Computed values

## HfTi3As2P2 (P3m1, No. 156)
r2SCAN meta-GGA results
reflectivity at 450 nm: 45 %
reflectivity at 550 nm: 48 %
reflectivity at 633 nm: 51 %
reflectivity at 650 nm: 51 %

## SrV2O6 (C2/m, No. 12), vanadium-site Cr
r²SCAN with HSE06 band edges results
remark: The perfect crystal gains by a distortion that a defect or a carrier set off in another calculation, so it is probably unstable at 0 K, and these numbers are for the undistorted form
acceptor level (0/−) above Ev: 2.79 eV
acceptor level (0/−) below Ec: 1.21 eV

## BaK2HfSe3S (P1, No. 1)
GGA-PBEsol results
min. optical phonon freq. at Γ (imag. as negative): 33.86 cm⁻¹
direction-averaged optical dielectric constant: 4.575
mean long-wavelength refractive index: 2.139

## Ca2ZrMoO6 (P21/c)
r²SCAN+U results
size of the Zr NMR quadrupolar coupling CQ: 24.1 MHz
frequency of the uppermost Zr NQR line: 6.89 MHz
principal EFG component Vzz at the Mo site: -12.7 ×10²¹ V/m²
quadrupole asymmetry parameter for molybdenum: 0.18
size of the Mo NMR quadrupolar coupling CQ: 6.77 MHz
frequency of the uppermost Mo NQR line: 2.02 MHz

## PtS2 (R-3m, No. 166), at 600 K
r²SCAN+rVV10 results
median group velocity of heat-carrying phonons along the direction of lowest thermal conductivity: 0.88 km s⁻¹
median lifetime of heat-carrying phonons along the direction of lowest thermal conductivity: 32 ps

## Lu3AuTa12O36 (Pm, No. 6)
r²SCANh results
mean atomic volume: 12.3 Å^3/atom

## Na2BaSi2O6 (P21, No. 4)
r2SCAN meta-GGA results
formation energy: -2.86 eV atom⁻¹

## C19H15F3N2 (P-1, No. 2)
r²SCAN+rVV10 results
conduction-band effective mass: 7.60 m_e

## Sr3Sn2As4 (P21/c)
r²SCAN+rVV10 and r²SCAN results
electron Fröhlich parameter αe: 0.816
binding energy of the electron polaron: 18 meV
Frohlich coupling strength for holes: 0.872
binding energy of the hole polaron: 19 meV
h⁺ polaron eff. mass: 0.81 m_e

## GeP2 (Pbam, No. 55), P-site Si, site 4h at 0.11 0.61 0.5
DD-RSH-CAM results
acceptor level (0/−) above Ev: 0.83 eV
acceptor level (0/−) below Ec: 0.81 eV

## Ba2NdAlO5 (P21)
r2SCAN meta-GGA results
rate of change of the top mode's frequency with pressure: 9.9 cm-1/GPa
Gruneisen parameter of the highest phonon mode: 0.87
minimum mode Grüneisen parameter for frequencies at or above 50 cm-1: -1.15
bulk modulus (K): 66 GPa

## Sr3In2Al (Pnma, No. 62)
r2SCAN meta-GGA results
ρλ along the worst axis: 122 ×10⁻¹⁶ Ω m²

## CsYbS2 (R-3m, No. 166)
r²SCAN+rVV10 results
avg. Bader charge (Cs): 0.78 e
avg. Bader charge (Yb): 1.88 e
avg. Bader charge (S): -1.33 e

## Ni2InBi (P-6m2, No. 187), neutral Bi monovacancy (site 1 of 2), 36-atom cell
r2SCAN meta-GGA results
electronic density of states near the Fermi level (within about 0.4 eV): 0.654 states/eV per atom

## Ba2TeSe (R-3m, No. 166)
r²SCAN+SOC results
900 K thermoelectric power (TEP) without doping: -482 uV/K

## MgFe4(PO4)4 (P1)
r²SCAN+U results
principal EFG component Vzz at the Mg site: 2.32 ×10²¹ V/m²
quadrupole asymmetry parameter for magnesium: 0.08
size of the Mg NMR quadrupolar coupling CQ: 11.2 MHz
frequency of the uppermost Mg NQR line: 3.34 MHz

## Fr3Mn2O8 (R-3m)
r²SCAN+U results
principal EFG component Vzz at the Mn site: 5.20 ×10²¹ V/m²
quadrupole asymmetry parameter for manganese: 0.03
size of the Mn NMR quadrupolar coupling CQ: 41.5 MHz
frequency of the uppermost Mn NQR line: 12.4 MHz

## RaTa6O16 (Amm2, No. 38)
r2SCAN meta-GGA results
energy above the convex hull: 14 meV atom⁻¹
cohesive energy of the solid: 7.25 eV atom⁻¹
ρ: 8.54 g cm⁻³
formation energy per atom including spin-orbit coupling: -3.132 eV atom⁻¹

## Nb2VTe2Se4 (P3m1)
r²SCAN+rVV10 results
magnetic polarization J: 0.038 T
electron spin polarisation at εF: -44 %

## BaIr2Si2(100) surface (P21/c, No. 14), Si termination above Ir
r2SCAN meta-GGA results
vacuum work function: 4.12 eV

## Sr3Ga2N4 (C2/c, No. 15), at 600 K
r2SCAN meta-GGA results
phonon thermal conductivity along the a axis: 2.2 W/mK
lattice thermal conductivity κl in the b direction: 2.1 W/mK
phonon thermal conductivity parallel to c: 2.3 W/mK

## Pt6Sn2B (C2/m)
r2SCAN meta-GGA results
volume-specific absorption cross-section σ_abs/V of a small sphere in H₂O (400–700 nm): 12 μm²/μm³
volume-specific absorption cross-section σ_abs/V of a small sphere in H₂O (700–1350 nm): 4.3 μm²/μm³

## Pd2AsTe (P-6m2, No. 187)
SCAN results
mean atomic volume: 19.2 Å^3/atom

## Rb2In7Bi (P-4m2, No. 115)
r2SCAN meta-GGA results
n(Bi 6s) per atom summed over filled states: 1.7
mean energy of the filled bismuth 6s states measured from the Fermi level: -10.93 eV
n(Bi 6p) per atom summed over filled states: 3.2
mean energy of the filled bismuth 6p states measured from the Fermi level: -2.87 eV

## K4LiCuAsP (Cm, No. 8)
r2SCAN meta-GGA results
formation energy: -0.51 eV atom⁻¹

## Ba2MnReO6 (Fm-3m)
r2SCAN meta-GGA results
magnetic polarization J: 0.34 T
electron spin polarisation at εF: -100 %
expt.: saturation moment per atom = 0.391 μB

## Al5Sb4P (Pna21)
r²SCAN+rVV10 results
formation energy: -0.31 eV atom⁻¹

## ScNi2Ag (P4/mmm, No. 123)
r2SCAN meta-GGA results
DOS at the Fermi level: 0.28 per eV per atom

## ZrIrIn (Pnma, No. 62)
r2SCAN meta-GGA results
mean atomic volume: 19.7 Å^3/atom

## Fe6NiGe6 (Immm, No. 71)
r2SCAN meta-GGA results
principal EFG component Vzz at the Ni site: 0.94 ×10²¹ V/m²
quadrupole asymmetry parameter for nickel: 0.34
size of the Ni NMR quadrupolar coupling CQ: 3.67 MHz
frequency of the uppermost Ni NQR line: 1.87 MHz

## Ni8Si2As (Immm, No. 71)
r2SCAN meta-GGA results
color coordinate L*: 80
CIELAB a*: 1
CIE b*: 10
C* value in CIELAB color space: 10

## Mg2In2Se5 (P-3m1, No. 164)
r²SCAN+rVV10 and r²SCAN results
electron Fröhlich parameter αe: 0.668
binding energy of the electron polaron: 18 meV
electron polaron effective mass: 0.16 m_e
mean LO phonon frequency ωLO: 26 meV